## Pm-3m CoAl(111) on P-3m1 SrMg2Bi2(0001)
r2SCAN+rVV10 results
shortest distance across the interface: 2.50 Å
interface dipole potential step ΔV: 1.34 eV

## tetragonal Co5Ge2B (100) in I4/mcm
r2SCAN results
surface energy: 1.53 J/m2

## tetragonal TiMnCo4Sn2 in P4/nmm
LDA results
remark: doubtful: it includes the strain energy of another functional's geometry
formation energy from the elements: -0.20 eV per atom

## triclinic NaCaFe2Si4O12 in P1
r2SCAN+U results
V/N: 11.0 Å^3/atom

## La3Ir0.75Ta0.25O7 in Cmcm, random alloy
HSE06 results
calculated bandgap: 1.76 eV

## MoSi2/AlGaAs2(110)
r2SCAN with HSE06 band edges results
remark: this method failed a lab check: a barrier's change between two contacts on one III–V crystal; this method failed a lab check: a barrier's change between two nitrides or other such compounds on Si or Ge
φBn: 0.93 eV
φBp: 0.81 eV

## tetragonal Au2InGeTe4 in I-4
r2SCAN+rVV10 results
unscreened plasma energy of the conduction electrons: 2.08 eV
minimum unscreened plasma energy over polarizations: 1.44 eV
lowest plasmon excitation energy: 12.91 eV
threshold photon energy ħω_ib for interband absorption: 0.53 eV
solar absorptance of an opaque sample: 64 %
T_vis of a 10 nm film: 38 %

## monoclinic NiInNbSe3 in P2_1/m
r2SCAN results
formation energy from the elements: -0.67 eV per atom

## PbCH5SBr3 in Pm
r2SCAN results
average QTAIM charge of Pb: 1.21 e
average QTAIM charge of C: -0.16 e
average QTAIM charge of H: 0.12 e
average QTAIM charge of S: 0.31 e
average QTAIM charge of Br: -0.65 e

## triclinic C16H21AlClN in P-1
r2SCAN+rVV10 results
Al quadrupolar coupling magnitude: 25.3 MHz
highest Al NQR frequency: 7.29 MHz
Cl-site Vzz: 9.02 ×10²¹ V/m²
electric field gradient asymmetry η at the chlorine nucleus: 0.18
Cl quadrupolar coupling magnitude: 17.8 MHz
highest Cl NQR frequency: 8.96 MHz

## triclinic C30H24N10O2 in P-1
r2SCAN with spin–orbit coupling results
spin-orbit-induced spin splitting in the valence band: 0.00 meV
coefficient α of the SOC-induced valence-band spin splitting: 0.00 eV Å
spin splitting ΔCB: 0.00 meV
conduction-band spin-splitting coefficient α: 0.00 eV Å

## triclinic C20H40N4P2 in P-1
r2SCAN+rVV10 results
bulk modulus B0: 11 GPa

## triclinic scandium zirconate (Sc4Zr3O12) in P-1
r2SCAN results
largest phonon frequency in the Brillouin zone: 755 1/cm
highest LO phonon frequency at Γ: 755 1/cm
arithmetic mean of the phonon frequencies: 367 1/cm
TD derived from the average phonon frequency: 704 K
widest gap in the phonon density of states: 0 1/cm
vibrational zero-point energy: 68.2 meV/atom

## tetragonal ordered HfTaSe0.75S0.25 in I4mm
rVV10 results
lowest zone-centre optic mode frequency (negative when imaginary): 54.21 1/cm

## tetragonal Ca2RhCu3Ga4 in P-4m2
r2SCAN results
perceptual lightness L*: 86
color coordinate a*: 2
b* value: 7
CIELAB chroma C*: 8

## tetragonal K2RhCl2F4 in I4/mmm
r2SCAN results
fully spin-polarised energy range at the top of the valence band: 0.23 eV
energy separation between the spin-up and spin-down conduction band minima: 1.44 eV

## Al7P2As3N2 in R3m
HSE06 results
calculated smallest valence-to-conduction band gap at the same k-point: 0.188 eV

## tetragonal VRh2Ga in P4/mmm
PET-MAD-S 1.6 (machine-learned potential) results
V/N: 13.6 Å^3/atom

## hexagonal DyAgGe in P-62m
r2SCAN results
mean Dy Bader volume: 17.2 Å^3
mean Ag Bader volume: 20.8 Å^3
mean Ge Bader volume: 23.4 Å^3

## trigonal LaCuO2 in P3m1
r2SCAN results
V/N: 15.4 Å^3/atom
experiment: LaCuO2 (R-3m): volume = 18.10 Å³/atom (diffraction)

## BiCu3O2(SeO3)2Br in Pmmn
r2SCAN+U+rVV10 results
number of electrons in occupied 4p states per Se atom: 2.1
centre of gravity of the occupied Se 4p states with respect to the top of the valence band: -5.67 eV
number of electrons in occupied 4p states per Br atom: 5.7
centre of gravity of the occupied Br 4p states with respect to the top of the valence band: -0.76 eV
number of electrons in occupied 2p states per O atom: 4.9
centre of gravity of the occupied O 2p states with respect to the top of the valence band: -3.71 eV

## trigonal Ti3NiZn2 (21-32) in P-3m1
r2SCAN+rVV10 results
surface energy: 2.13 J/m2

## triclinic antimony thiophosphate (SbPS4) in P-1, tellurium incorporated on the antimony sublattice (Te(Sb)), Wyckoff position 2i (0.14, 0.98, 0.34), at the chemical potential limit that most favours the defect
r2SCAN+rVV10 with HSE06 band edges results
formation energy (EF = Eg/2): 0.42 eV

## Mn2FeRh in I-4m2
r2SCAN results
interband contribution to ε2 at 0.5 eV: 6.7
interband contribution to ε2 at 0.75 eV: 41
interband contribution to ε2 at 1 eV: 33
interband contribution to ε2 at 1.25 eV: 45
interband contribution to ε2 at 1.5 eV: 41
interband contribution to ε2 at 2 eV: 25